We ran DFT-r2SCAN on the barium tungsten nitride BaWN3 [P2, monoclinic] and found that its average volume per atom is 18.6 Å³ per atom. We ran DFT-PBEsol on the rubidium mercury oxide Rb2HgO2 [I4/mmm, tetragonal] (-1% isotropic strain within the (110) plane) and found that its average volume per atom is 23.8 Å³ per atom. Experiment gives unstrained Rb2HgO2 (I4/mmm) a volume of 24.20 Å³/atom (diffraction). When CsNaSeF6 [P312, trigonal] (+1% isotropic strain within the (0001) plane) is calculated with DFT-PBEsol, the average volume per atom is 20.4 Å³ per atom. We ran vdW-DF3-opt2 on the lead cadmium tin telluride Pb2CdSnTe4 [P4mm, tetragonal] and found that its average volume per atom is 32.2 Å³ per atom. We ran HISS+SOC on barium pernitride [C2/c, monoclinic] and found that its average volume per atom is 18.4 Å³ per atom. Experimentally, BaN2 (C2/c) has a volume of 18.37 Å³/atom (295 K, diffraction). We ran PET-OMAD-S (machine-learned potential) on CdZnIn4O8 [F-43m] and found that its average volume per atom is 13.3 Å³ per atom. When the Zr-Ir-Cu compound Zr3Ir2Cu [Cmmm, orthorhombic] is calculated with DFT-r2SCAN, the average volume per atom is 17.6 Å³ per atom. When the silver gold fluoride AgAuF5 [P-1, triclinic] is calculated with DFT-r2SCAN, the average volume per atom is 15.3 Å³ per atom. We ran DFT-r2SCAN on the Mn-Ru-Ga compound MnRuGa6 [Pmn2_1, orthorhombic] and found that its average volume per atom is 17.0 Å³ per atom. When a random alloy of Pd4S0.25Se0.75 [P-421c] is calculated with DFT-r2SCAN, the average volume per atom is 15.6 Å³ per atom. We ran rVV10 on HfTeSe4 [C2/m, monoclinic] and found that its average volume per atom is 27.4 Å³ per atom. When sodium peroxide [P-62m, hexagonal] is calculated with PET-OMAD-S (machine-learned potential), the average volume per atom is 12.4 Å³ per atom. When it is measured, the volume is 12.40 Å³/atom (diffraction).